{"compound": "HfNiPtZn", "space_group": "I-4m2", "method": "r2SCAN", "interband ε2 (3 eV)": 16, "interband ε2 (5 eV)": 13}
{"compound": "tetragonal FeAl", "space_group": "P4/mmm", "method": "r2SCAN", "density [g/cm³]": 5.46, "energy above competing phases [meV/atom]": 47, "cohesive energy [eV/atom]": 4.33, "states at Fermi level [per eV per atom]": 0.50, "expt.": "FeAl (Pm-3m): density = 5.6 g/cm³"}
{"compound": "SrCu2SiS3Se", "space_group": "P1", "method": "PBEsol", "formation energy [eV/atom]": -0.88}
{"compound": "cubic ZnGa2O4 (110)/orthorhombic SrHfO3 (001), lattice match 2", "method": "r2SCAN+rVV10 with HSE06 band edges", "valence offset (film less substrate) [eV]": 0.0205, "conduction offset (film less substrate) [eV]": -1.30}
{"compound": "Hg2ZnTe3", "space_group": "Cc", "method": "r2SCAN+rVV10", "shear modulus [GPa]": 17, "Young's modulus [GPa]": 44}
{"compound": "hexagonal ZrMoGa3", "space_group": "P63/mmc", "method": "r2SCAN", "net magnetic moment [μB/atom]": 0.00}
{"compound": "trigonal ordered CdSe0.5Te0.5", "space_group": "P3m1", "method": "PBEsol", "remark": "without LO-TO splitting", "highest zone-center phonon frequency [cm-1]": 175}
{"compound": "cubic Na2O (110)/cubic MgSc2S4 (110) interface", "method": "r2SCAN+rVV10", "work of separation [J/m²]": 1.04, "shortest distance across [Å]": 1.86, "interface dipole [eV]": -0.549}
{"compound": "FeCo5", "space_group": "P-62m", "method": "r2SCAN", "interband ε2 (3 eV)": 15, "interband ε2 (5 eV)": 4.7}
{"compound": "cubic ZrN", "method": "r2SCAN", "density of states within about 0.2 eV of the Fermi level [states/eV per atom]": 0.326, "mean Fermi velocity [10⁵ m/s]": 10.40, "shear modulus (Hill average) [GPa]": 157.3, "Young's modulus (Hill average) [GPa]": 393.7, "elastic constant C12 [GPa]": 116.4, "elastic constant C44 [GPa]": 124.8, "expt.": "shear modulus = 160 GPa, Young's modulus = 510 GPa (fcc), C12 = 88 GPa (rock salt), C44 = 138 GPa (295 K, neutron scattering)"}
{"compound": "tetragonal Pt3Ga", "space_group": "I4/mcm", "method": "r2SCAN", "bulk modulus [GPa]": 233}
{"compound": "rhombohedral LiPtF6", "space_group": "R-3", "method": "r2SCAN", "states at the Fermi level per eV per atom of its element (Pt 5d)": 1.92, "states at the Fermi level per eV per atom of its element (F 2p)": 0.39}
{"compound": "vertical PbO/BiOI heterostructure of monolayers", "method": "r2SCAN+rVV10 with HSE06 band edges", "electron barrier from the lower sheet into the upper [eV]": 2.93}
{"compound": "tetragonal Zr2Pt9Ge", "space_group": "P4/mmm", "method": "r2SCAN", "permittivity at 633 nm (ε1)": 13, "permittivity at 633 nm (ε2)": 33}
{"compound": "tetragonal Sc8GaS4", "space_group": "I4/m", "method": "r2SCAN", "remark": "metallic, and in good metals electrons carry most of the heat", "bulk over shear modulus": 1.78, "longitudinal sound speed [km/s]": 6.40, "transverse sound speed [km/s]": 3.63, "mean sound speed [km/s]": 4.03, "Debye temperature [K]": 442, "minimum lattice thermal conductivity [W/(m K)]": 1.0}
{"compound": "cubic Ti7Al", "space_group": "Fm-3m", "method": "r2SCAN", "field gradient Vzz (Al) [×10²¹ V/m²]": 0.02}
{"compound": "LiPrO2", "space_group": "P21/c", "system": "Pr vacancy", "method": "r2SCAN with HSE06 band edges", "remark": "further charges may be stable", "zero phonon line (electron capture at charge -2) [eV]": 3.46, "relaxation energy (electron capture at charge -2) [eV]": 1.27, "mean phonon energy (electron capture at charge -2) [meV]": 42, "lower bound on the Huang Rhys factor (electron capture at charge -2)": 29.9, "classical barrier to nonradiative capture (electron capture at charge -2) [eV]": 0.94, "emission peak if radiative (electron capture at charge -2) [eV]": 2.19}
{"compound": "orthorhombic YFe2Ga", "space_group": "Pmma", "method": "r2SCAN with spin–orbit coupling", "spin magnetisation [T]": 0.73}
{"compound": "tetragonal IrO2 (100)/tetragonal Sn (100) interface", "method": "r2SCAN+rVV10", "work of separation [J/m²]": 2.28, "shortest distance across [Å]": 2.07, "contact potential [eV]": 2.08}
{"compound": "triclinic ordered In0.5Ga1.5O3", "space_group": "P-1", "system": "Ga_i defect, defect formation energy minimized over growth conditions", "method": "r2SCAN with HSE06 band edges", "remark": "further charges may be stable", "formation energy with Fermi level in mid gap [eV]": -0.26}
{"compound": "triclinic Co2Mn3Fe(PO4)6", "space_group": "P1", "method": "r2SCAN+U", "elastic constant (C44) [GPa]": 64.2, "elastic constant (C55) [GPa]": 49.5, "elastic constant (C66) [GPa]": 45.3, "elastic constant (C14) [GPa]": 1.5, "elastic constant (C15) [GPa]": 17.4, "elastic constant (C16) [GPa]": -12.6}
{"compound": "delafossite CuInO2", "system": "In_Cu defect", "method": "DD-RSH-CAM", "remark": "further charges may be stable", "transition level above valence band (+2/+1) [eV]": 0.27, "transition level below conduction band (+2/+1) [eV]": 2.22, "transition level above valence band (+1/0) [eV]": 2.05, "transition level below conduction band (+1/0) [eV]": 0.45}
{"compound": "Au5Ag2In3", "space_group": "C2/c", "method": "r2SCAN", "lattice constant a [Å]": 10.01, "lattice constant b [Å]": 15.17, "lattice constant c [Å]": 5.163, "density [g/cm³]": 13.12, "mean distance to the nearest neighbour [Å]": 2.817, "β of the conventional cell [°]": 94.04}
{"compound": "tetragonal TiGeO4", "space_group": "P-4m2", "system": "same cell size and shape as HfGeO4", "method": "r2SCAN", "mean distance to the nearest neighbour [Å]": 1.886, "mean distance from the Ti site to its 4 nearest neighbours [Å]": 1.887}
{"compound": "tetragonal SrLaCoO4", "space_group": "I4mm", "system": "T = 300 K", "method": "r2SCAN+U", "lattice thermal conductivity [W/(m K)]": 7.3, "isotopically pure lattice thermal conductivity [W/(m K)]": 7.4, "lattice thermal conductivity in 100 nm grains [W/(m K)]": 4.8, "lattice thermal diffusivity [mm²/s]": 2.8, "isochoric heat capacity [MJ/(m³ K)]": 2.66, "heat capacity weighted anharmonic linewidth percent of frequency": 2.3}
{"compound": "tetragonal Ta5Ge3", "space_group": "I4/mcm", "method": "r2SCAN", "volume [Å³/atom]": 16.5}
{"compound": "orthorhombic Y3AuSe2", "space_group": "Immm", "method": "r2SCAN+rVV10", "interband ε2 (0.5 eV)": 29, "interband ε2 (0.75 eV)": 16, "interband ε2 (1 eV)": 12, "interband ε2 (1.25 eV)": 9.4, "interband ε2 (1.5 eV)": 10, "interband ε2 (2 eV)": 8.4}
{"compound": "rhombohedral ordered W1.5Mo1.5Sn0.5Ge0.5", "space_group": "R3", "system": "same cell size and shape as Nb3Mo3SnGe", "method": "HISS", "calculated band gap [eV]": 0.00}
{"compound": "orthorhombic Ba2ZnP2", "space_group": "Ibam", "method": "r2SCAN+rVV10 shifted to the HSE06 gap", "calculated onset above band gap [eV]": 0.27, "onset of direct absorption at 10 per μm [eV]": 2.31, "direct absorption at 589 nm [per μm]": 6.0, "efficiency of an ideal solar cell 0.5 μm thick by direct absorption [%]": 25.0}
{"compound": "Ti3V5C3", "space_group": "P4/mmm", "method": "r2SCAN", "largest atomic moment [μB]": 1.07, "magnetisation [T]": 0.00, "size of the spin polarisation at Fermi level [%]": 0.00, "lead of parallel spins over the best other order [meV per magnetic atom]": -63}
{"compound": "monoclinic MnSb2N4H8S4", "space_group": "C2/c", "method": "HSE06", "calculated band gap [eV]": 1.99}
{"compound": "MoO2Br2", "space_group": "Cc", "method": "r2SCAN with spin–orbit coupling", "remark": "The undoped crystal's own electrons and holes change the coefficient by 10 μV/K or more up to 10¹⁸ per cm³ at 900 K, and the second set's often at heavier doping and lower temperature too. Those values hang on the gap, and on giving electrons and holes the same relaxation time. r2SCAN usually makes a gap too narrow. HSE06 gives these bands a gap of 1.98 eV", "undoped conductivity over relaxation time (best conducting, 900 K) [×10¹⁸ per Ω m s]": 0.0036, "undoped conductivity over relaxation time (second, 900 K) [×10¹⁸ per Ω m s]": 0.0013, "undoped conductivity over relaxation time (third, 900 K) [×10¹⁸ per Ω m s]": 0.00085}